Task: estimate the DFT-r2SCAN result for Pm4HgSe3 (I4/mmm).
Answer: mean atomic volume 27.1 Å3/atom

Task: estimate the PBEsol+U result for Au1 Eu1 Mg2 (Cmcm).
Answer: mean atomic volume 24.5 Å3/atom

Q: What does DFT-PBEsol give for Sr2IrAgC (P4/mmm)?
A: The mean atomic volume is 22.7 Å3/atom.

Task: estimate the DFT-r2SCAN result for Co6 In1 N3 (Cmmm).
Answer: mean atomic volume 17.4 Å3/atom

Task: estimate the r2SCAN+D3(BJ)-ATM result for C4H6Cl10Ge4 (P-1) (-1% uniaxial strain along [010]).
Answer: mean atomic volume 19.5 Å3/atom

Task: estimate the PET-OMat-S (machine-learned potential) result for MnFe2Al4 (R-3m) (remark: not the ground state).
Answer: mean atomic volume 13.6 Å3/atom

Q: What does DFT-PBEsol give for Ti3Nb2VGeSi2 (Amm2)?
A: The mean atomic volume is 15.3 Å3/atom.

Q: What does DFT-r2SCAN give for RbSr2Mo2O8(OH)·H2O (Cm)?
A: The mean atomic volume is 16.0 Å3/atom.

Q: What does BEEF-vdW give for Ga1 Mn1 Rh2 (Fm-3m) (-0.75% strain applied along the [001] axis)?
A: The mean atomic volume is 14.0 Å3/atom.

Q: What does MACE-MPA-0 (machine-learned potential) give for Ir1 Ni16 Rh1 Ta4 (P-1)?
A: The mean atomic volume is 12.4 Å3/atom.

Q: What does DFT-r2SCAN give for Cd4 Se5 Zn1 (I-4)?
A: The mean atomic volume is 27.5 Å3/atom.

Q: What does DFT-r2SCAN give for Co6 Ga1 Sc12 (Im-3)?
A: The mean atomic volume is 18.7 Å3/atom.

Task: estimate the DFT-PBEsol result for Li1 Na5 O6 (Cm).
Answer: mean atomic volume 12.7 Å3/atom

Q: What does DFT-r2SCAN give for Gd2ReB6 (Pbam)?
A: The mean atomic volume is 11.0 Å3/atom.

Q: What does optB88-vdW give for Ca4 In1 Zn1 (P4/mmm)?
A: The mean atomic volume is 30.8 Å3/atom.

Experimentally, AgGaTe2 (I-42d) has a volume of 29.51 Å³/atom (diffraction).
Task: estimate the MS0 result for silver gallium telluride (AgGaTe2) (R3m).
Answer: mean atomic volume 30.5 Å3/atom

When PbTiO3 (P4mm) is measured, the volume is 12.66 Å³/atom (90 K, diffraction).
Task: estimate the DFT-r2SCAN result for cubic perovskite PTO.
Answer: mean atomic volume 12.2 Å3/atom

Task: estimate the DFT-PBEsol result for CoNi2Zn3 (P4/mmm).
Answer: mean atomic volume 11.4 Å3/atom

Task: estimate the r2SCAN+rVV10 result for Pb1 Se8 Tl3 U3 (R-3m).
Answer: mean atomic volume 31.2 Å3/atom

Task: estimate the r2SCAN+rVV10 result for Ag2 Cl2 Hg1 Se1 (Cmc21).
Answer: mean atomic volume 23.9 Å3/atom

Task: estimate the GFN1-xTB (tight binding) result for Al1 As2 Ga5 P4 (P3m1) (-2% strain applied along the [11-20] axis).
Answer: mean atomic volume 23.6 Å3/atom

As measured, C1 K1 O5 Pu1 (P63/mmc) has a volume of 13.78 Å³/atom (diffraction).
Task: estimate the r2SCAN+U result for C1 K1 O5 Pu1 (P63/mmc).
Answer: mean atomic volume 14.0 Å3/atom

Task: estimate the DFT-r2SCAN result for F4 Nd1 Rb1 (Pnma).
Answer: mean atomic volume 16.0 Å3/atom

Task: estimate the DFT-r2SCAN result for LaNbS4 (I41/a).
Answer: mean atomic volume 25.1 Å3/atom

Q: What does r2SCAN+D3(BJ) give for S1 Se1 Zr1 (P3m1) (+2% isotropic strain within the (0001) plane)?
A: The mean atomic volume is 24.8 Å3/atom.

Q: What does DFT-r2SCAN give for Zn2PaPuO8 (Cmmm)?
A: The mean atomic volume is 12.8 Å3/atom.

Task: estimate the DFT-PBEsol result for Cd1 Cu2 Ge1 Se3 Te1 (Cm).
Answer: mean atomic volume 23.9 Å3/atom

Task: estimate the r2SCAN+rVV10 result for Ac1 Bi3 Mg3 (R-3).
Answer: mean atomic volume 33.6 Å3/atom

Measurements on PbS (Fm-3m) find a volume of 25.86 Å³/atom (120 K, diffraction).
Task: estimate the optB86b-vdW result for lead(II) sulfide (PbS) (P4/ncc).
Answer: mean atomic volume 26.6 Å3/atom

Task: estimate the HSE06+D3 result for Ga1 H2 In1 O4 (P21/m).
Answer: mean atomic volume 9.1 Å3/atom

Task: estimate the r2SCAN+rVV10 result for Hf2ZrSe4Te2 (P3m1) (at 2 GPa).
Answer: mean atomic volume 25.7 Å3/atom

Task: estimate the r2SCAN+U result for Al1 B1 Mn1 O5 (P21/c).
Answer: mean atomic volume 8.4 Å3/atom